Calculated properties

Crystal; Space group; System; Functional; Mean atomic volume [Å³/atom]; measured
SrLa₂O₄; No. 63; -; DFT-r2SCAN; 17.4; -
ScTaC₂; No. 194; -; DFT-r2SCAN; 11.7; -
ZnGaAl₂; No. 194; -; DFT-r2SCAN; 15.8; -
Mg₂ZnO₃; No. 129; -1.5% uniaxial strain along [100]; DFT-r2SCAN; 9.4; -
WFe₂Ir; No. 123; -; DFT-r2SCAN; 13.2; -
Ba₂Ti₁₁O₂₄; No. 1; -; r²SCAN+U; 12.2; -
Sc₂HfCu; No. 123; -; DFT (LDA); 18.5; -
CaZn₂P₂; No. 164; -; DFT-r2SCAN; 19.0; volume 19.31 Å³/atom (diffraction)
In2VAsSe6; P21/m; -; r²SCAN+rVV10; 24.7; -
LaRh₅; No. 74; -; DFT-r2SCAN; 17.3; -
Te₂P₂S; No. 12; -; PET-OMAD-S+D3(BJ) (machine-learned potential); 21.0; -
ruarsite (RuAsS); -; -; r²SCAN+rVV10; 16.1; -
CrRhTe; Cmcm; at 4 GPa; DFT (LDA); 17.9; -
Cu₅Co₁₉O₃₂; No. 8; -; r²SCAN+U; 9.3; -
Re₃B; No. 167; -; DFT-r2SCAN; 12.8; Re3B (Cmcm): volume 12.21 Å³/atom (diffraction)
Na6BeO4; P63mc; -; DFT-r2SCAN; 11.6; -
MgIrZn4; P6/mmm; -; DFT-r2SCAN; 14.4; -
Hg4SeS3; Pmn21; -; r²SCAN+rVV10; 26.4; -
InClBr₂; No. 1; -; r²SCAN+D3(BJ); 30.0; -
CaLa₃As₄; No. 221; -; r²SCAN+rVV10; 28.9; -
KCuCl2F; I4/mcm; -; DFT-r2SCAN; 20.1; -
Sr₂Pd₃Sb₂; No. 14; -; r²SCAN+rVV10; 25.1; -
Nd₂CoOs₃; No. 166; -; DFT-r2SCAN; 18.3; -
MgZr₃C; No. 221; -; DFT-HSE06; 19.2; -
VPd; No. 123; -; DFT (LDA); 13.3; -
VCuAl; No. 129; -; DFT-r2SCAN; 13.2; -
Y2PtGa8; P4/mmm; -; DFT-r2SCAN; 18.7; -
K₃ZrIr₂O₉; No. 194; -; DFT-r2SCAN; 13.7; -
CsZnAs; C2/m; at 1 GPa; PET-MAD-S 1.6+D3(BJ) (machine-learned potential); 30.3; -
Au₂Zn₈Ga; No. 12; -; DFT-r2SCAN; 15.3; -
CuSnAsTe; No. 160; -; HSE12s; 27.3; -
Nb₃NiC; No. 63; -; DFT-r2SCAN; 14.2; -